First-principles data

Compound, Space group, Case, Functional, Remark, Result, lab value
Mn12SiP3, P1, -, r2SCAN, -, NN Mn–P separation 2.30 angstrom; NN Mn–Si separation 2.38 angstrom, -
Na3Br2Cl, Immm, -, r2SCAN+rVV10, -, calculated energy band gap 5.13 eV, -
MgBH5, C2/c, -, HSE06, -, mean atomic volume 8.9 A^3/atom, -
SnNiTe (011), Pmn2_1, "Sn-terminated, with Te beneath", r2SCAN, -, workfunction 4.83 eV, -
Cd4SnSe5, I-4, -, PET-OMAD-S (machine-learned potential), -, bulk modulus B_0 48 GPa, -
FeY2B6, Pbam, -, r2SCAN, -, avg. Bader charge (Y) 1.73 e; avg. Bader charge (Fe) 0.34 e; avg. Bader charge (B) -0.63 e, -
Al6NAs5, R3, -, HSE06, -, calculated energy band gap 1.23 eV, -
AlAg2La5, I4/mcm, -, r2SCAN, -, Al 3p orbital occupancy per atom 2.2; Al 3p-band center vs. E_F (occupied states) -1.21 eV, -
MgH4C4O6, I222, -, r2SCAN, signs depend on the cell's orientation, piezoelectric coefficient e14 -0.11 C m⁻²; piezoelectric coefficient e25 0.11 C m⁻²; piezoelectric coefficient e36 0.08 C m⁻², -
Al3GaLa, I4mm, -, r2SCAN, -, avg. Bader vol. (La) 23.6 Å^3; avg. Bader vol. (Ga) 28.2 Å^3; avg. Bader vol. (Al) 17.2 Å^3, -
YCr2Si2, I4/mmm, "+2% biaxial strain in the (001) plane, other dimensions held", PBEsol+DMFT, -, highest long-lived on-site d-electron moment in the paramagnetic (PM) phase 1.857 μB; largest unscreened (instantaneous) d-shell local moment 2.675 μB; quasiparticle mass enhancement 3.717, -
CaLa2ZrO6, R-3, -, r2SCAN, -, mean atomic volume 14.9 A^3/atom, -
lammerite (Cu3As2O8), -, -, r2SCAN+U, -, Θ_CW -44 K, -
Zn4SnS5, Imm2, -, MACE-MPA-0 (machine-learned potential), -, lowest ω_opt(Γ) (< 0 if imaginary) 35.98 cm^-1, -
Pt5CeSb, P-1, -, r2SCAN, -, Ce 5d orbital occupancy per atom 2.1; Ce 5d-band center vs. E_F (occupied states) -3.45 eV; Ce 4f orbital occupancy per atom 1.2; Ce 4f-band center vs. E_F (occupied states) -0.57 eV; Pt 5d orbital occupancy per atom 9.0; Pt 5d-band center vs. E_F (occupied states) -3.39 eV, -
wurtzite SiGe, -, pressurized to 4 GPa, WC, without LO-TO splitting, maximum zone-center phonon frequency (no LO-TO splitting) 426 cm^-1, "Si0.5Ge0.5 (diamond-type random alloy, Fd-3m): highest zone-centre phonon 490 cm⁻¹ (film, 300 K, Raman scattering)"
Ag5AsSe6, C2/m, -, r2SCAN, -, Se 4p-band center vs. E_F (occupied states) -3.07 eV, -
PtPdSe2 (010), Pmmm, -, r2SCAN, -, workfunction 5.52 eV, -
CrMoC2, P-6m2, -, r2SCAN, -, D_calc 7.65 g/cm³; E_compound − E_competing phases 106 meV atom⁻¹; E_coh 6.06 eV/atom; DOS at E_F 0.26 per eV per atom, -
FrCrSe2O8, R-3, -, r2SCAN+U, -, magnitude of m_s(Cr) with SOC 2.44 μB; total spin mag. moment incl. SO coupling 3.00 μB per formula unit, -
Cu3Ni4Co, P2/m, +2% (001) biaxial strain, HSE06, doubtful, mean atomic volume 12.2 A^3/atom, -
NaCuPdF6, P42nm, -, r2SCAN+U, -, convex hull distance ΔE_hull 50 meV atom⁻¹; D_calc 4.56 g/cm³, -
BiSrO3, C2/c, electron carriers, HSE06+SOC, -, Seebeck coefficient S at T = 900 K and doping concentration 1e+18 cm⁻³ -585 uV/K; Seebeck coefficient S at T = 900 K and doping concentration 1e+19 cm⁻³ -390 uV/K; Seebeck coefficient S at T = 900 K and doping concentration 1e+20 cm⁻³ -204 uV/K; Seebeck coefficient S at T = 900 K and doping concentration 1e+21 cm⁻³ -75 uV/K, -
Y2Ca3Sb4, P4_12_12, -, r2SCAN, -, magnetic moment per atom 0.00 Bohr magnetons per atom, -
ZrOTe, P4/nmm, -, r2SCAN+SOC, "The undoped crystal's own electrons and holes change the coefficient by 10 μV/K or more up to 10¹⁸ per cm³ at 600 K and up to 10¹⁹ at 900 K, and the second set's often at heavier doping and lower temperature too. Those values hang on the gap, and on giving electrons and holes the same relaxation time. r2SCAN usually makes a gap too narrow. HSE06 gives these bands a gap of 1.04 eV", intrinsic a-axis thermopower at 600 K 273 uV/K; intrinsic a-axis thermopower at 900 K 223 uV/K; intrinsic c-axis thermopower at 600 K 146 uV/K; intrinsic c-axis thermopower at 900 K 152 uV/K, -
InZn2SbO6, C2/c, -, r2SCAN, -, convex hull distance ΔE_hull 91 meV atom⁻¹; E_coh 4.09 eV/atom; D_calc 5.73 g/cm³; formation energy with SOC -1.593 eV/atom, -
UBa3N4, Fmm2, -, r2SCAN, -, "calculated direct gap E_g,dir with spin-orbit coupling included 0.82 eV", -
Sc2(CN2)3, R-3c, Sc vacancy, r2SCAN with HSE06 band edges, -, "ZPL (e⁻ capture at q = -2) 2.67 eV; Franck–Condon relaxation energy on electron trapping by the -2 charge state 0.91 eV; ⟨ħω⟩ (e⁻ capture, initial q = -2) 71 meV; lower limit of the Huang-Rhys parameter for electron capture at q = -2 12.7; classical CC-diagram barrier to nonradiative electron trapping by a defect of charge -2 0.86 eV; luminescence band maximum for radiative capture of an electron by the defect with charge -2 1.77 eV", -
Ir2S3, Pbcn, -, r2SCAN, -, "rms displacement of Ir along the a axis at 298 K 0.051 angstrom; √⟨u_b²⟩ of Ir at 298 K 0.049 angstrom; root mean square atomic displacement (Ir, ∥ c, 298 K) 0.051 angstrom; rms displacement of S along the a axis at 298 K 0.057 angstrom; √⟨u_b²⟩ of S at 298 K 0.056 angstrom; root mean square atomic displacement (S, ∥ c, 298 K) 0.057 angstrom", -
RuNi3Y2As4, P-4m2, -, r2SCAN, -, mean atomic volume 16.2 A^3/atom, -
CuIn5Se8, C2, -, r2SCAN+rVV10, -, electron effective mass for density of states calculations 0.11 m_e; N_c at 300 K 9.7e+17 per cm³; CB1–CB2 separation 0.91 eV; hole effective mass m_h* 0.88 m_e; effective hole mass for density of states calculations 1.8 m_e; effective valence band density of states (300 K) 6e+19 per cm³, -
PbPdTi, Fmm2, -, r2SCAN, -, magnetic moment per atom 0.00 Bohr magnetons per atom, -